Simulation summary

## Y2MgPtO6 in P21/c, electrons
HSE06 with spin–orbit coupling results
S (600 K, doping 1e+18 cm⁻³): -758 uV/K
S (600 K, doping 1e+19 cm⁻³): -559 uV/K
S (600 K, doping 1e+20 cm⁻³): -362 uV/K
S (600 K, doping 1e+21 cm⁻³): -173 uV/K

## cubic Sc2O3 in Ia-3, N on O's site next to N on O's site
DFT-HSE06 results
remark: shallow levels aren't counted
min. stable charge state: -2 e

## orthorhombic GdScO3
an estimate of Ce³⁺'s light (r²SCAN+U ΔSCF and a learned potential's force constants, scaled to measurement) results
estimated Ce³⁺ 5d→4f emission energy: 3.11 eV

## Co1 F6 Mg1 Ni1 in P-31c
r²SCAN+U results
width of the fully spin-polarized energy window below the VBM: 0.69 eV
opposite-spin CBM relative to the overall CBM: 0.17 eV

## Hf2 N2 O1 in I4/mmm, V_O defect
DFT-HSE06 results
remark: further charges may be stable
(+/0) thermodynamic transition level above the valence band edge: 1.68 eV
donor ionization energy (+/0): 1.35 eV

## Hf1 N4 Nb1 Ti2 in I4/mmm
N12 results
E_f: -1.5 eV/atom

## C5H11ClN4O in P21
r²SCAN+rVV10 results
distance to the convex hull: 266 meV per atom
cohesive energy: 4.18 eV/atom
mass density: 1.54 g/cm3

## film of Ni(001) on LaAlO3(10−10)
r²SCAN+rVV10 results
interface distance d_int: 1.49 Å

## Au1 Se2 V1 in R-3m, P = 15 GPa
DFT-r2SCAN results
V/N: 17 Å³ per atom

## Nb2 O14 S3 in Pna21, H_i defect
r²SCAN with HSE06 band edges results
(+/0) thermodynamic transition level above the valence band edge: 3.69 eV
donor ionization energy (+/0): 1.05 eV
acceptor ionization energy (0/-): 4.57 eV
(0/-) thermodynamic transition level below the conduction band edge: 0.18 eV

## C18H15CrNO3 in P-1
r²SCAN+rVV10 results
2p orbital population per N atom (occupied states): 3.6
nitrogen 2p band centre (filled states only, valence band top at zero): -3.90 eV
1s orbital population per H atom (occupied states): 0.7
hydrogen 1s band centre (filled states only, valence band top at zero): -6.07 eV
3d orbital population per Cr atom (occupied states): 5.3
chromium 3d band centre (filled states only, valence band top at zero): -1.32 eV

## Cu1 P1 Si1 Zr1 in P4/nmm
DFT-PBEsol results
density of states within about 0.2 eV of the Fermi energy: 0.168 states/eV per atom

## Cu3TaS4(100) on a BaO(100) substrate
r²SCAN+rVV10 results
minimum atom–atom distance between film and substrate: 1.83 Å

## Ag5 Cu1 F6 in P-1
DFT-r2SCAN results
average QTAIM atomic volume of Ag: 17.6 Å³
average QTAIM atomic volume of Cu: 8.7 Å³
average QTAIM atomic volume of F: 11.7 Å³

## C2 Ca1 Cd1 O6 in R-3
DFT-r2SCAN results
V/N: 12 Å³ per atom

## Fe3Al2B2 in P2/m, (001) surface, ending in Al over Fe
DFT-r2SCAN results
surface energy: 2.2 J m-2

## Bi1 S1 Sb3 Te5 in Pm, +2.4% axial strain in the [001] direction
rVV10 results
remark: doubtful: differences from other cells or methods may come from unequal k-meshes, smearings or other settings
lowest ω_opt(Γ) (< 0 if imaginary): 30.48 1/cm

## Al24 Cr1 Ti7 in P4/mmm, double counting: fixed, bands: pbesol, kelvin: 600
PBEsol+DMFT at 600 K with a fixed double counting results
spectral weight on magnetic ions normalised to the total at the poorer edge of the DMFT energy gap, assigned 0 if there is no gap or a broad band sets it: 0.00 %

## Fe4Ni3 in P6/mmm
DFT-r2SCAN results
shortest Fe–Fe bond length: 2.20 Å
shortest Ni–Ni bond length: 2.28 Å
minimum Fe–Ni interatomic distance: 2.55 Å

## Ag1 Au6 Zn2 in C2/m
DFT-r2SCAN results
density of electronic states at εF: 0.26 per eV per atom

## Al1 Be1 Cu1 S7 Si2 in P61
DFT-r2SCAN results
in-plane strain for the best simple symmetry-conserving match to (111)-oriented GaAs: 2.2 %

## Hf1 Ni5 Sc4 in P4/mmm
DFT-r2SCAN results
real part ε1 of the complex permittivity for 633 nm light: 0.51
imaginary part of the dielectric constant at a wavelength of 633 nm: 7.2

## Ga3 Ir4 Sc1 in P4/mmm
DFT-r2SCAN results
N(EF) with SOC: 0.23 per eV per atom

## Pd2PtZn4 in Cmmm
DFT-r2SCAN results
principal EFG component Vzz at the Pd site: -2.52 ×10²¹ V/m²
ηQ(Pd): 0.61
absolute value of the nuclear quadrupole coupling constant of palladium: 40.2 MHz
highest Pd NQR frequency: 11.4 MHz

## Ag1 Cr1 Cs2 I6 in Fm-3m
r²SCAN+U+rVV10 results
5p orbital population per I atom (occupied states): 5.5
iodine 5p band centre (filled states only, valence band top at zero): -1.57 eV

## AcAlWO6 in P-31c
DFT-r2SCAN results
distance to the convex hull: 42 meV per atom
cohesive energy: 6.66 eV/atom
mass density: 7.37 g/cm3
formation energy E_f calculated with spin–orbit coupling (SOC): -3.084 eV/atom

## Pm-3m KMnF3(100) on Amm2 BaTiO3(100)
r²SCAN+rVV10 with HSE06 band edges results
band offset VBM(film) − VBM(substrate): 0.55 eV
band offset CBM(film) − CBM(substrate): 2.12 eV

## La2 Lu1 N7 Th4 in P1
DFT-r2SCAN results
minimum plasma energy over polarizations: 4.20 eV
ratio of the second-largest to the largest principal plasma energy: 0.94
flat-surface absorptance averaged over the solar spectrum: 45 %
visible light transmittance of a film 10 nm thick: 87 %
plasmonic FOM (−Re ε/Im ε) at 633 nm: 0.52
spectral reflectance at 633 nm: 32 %

## Co1 H6 Na1 Zn1 in P312
DFT-r2SCAN results
energy spacing of the two uppermost valence bands: 0.00 eV

## Co4 Ni1 Ru1 in P3m1
PBEsol+DMFT results
max. long-lived d moment (PM state): 0.820 μB
maximum instantaneous local moment of a d shell: 1.630 μB
quasiparticle mass renormalisation: 1.983

## beta-ZnP2 in P21/c
DFT-HSE06 results
calculated band gap: 1.4 eV
experimental value: band gap = 1.6 eV (black modification (type 2), single crystal, 2 K, from D exciton series, E perpendicular to c)

## Ag1 S1 Se1 Y1 in P21, P = 8 GPa
DFT-HSE06 results
unit cell dimension a: 3.995 Å
unit cell dimension b: 6.462 Å
lattice parameter c: 6.455 Å
mass density: 6.135 g/cm3
mean distance to the closest neighbouring atom: 2.610 Å
shortest Y nearest-neighbour distance: 2.659 Å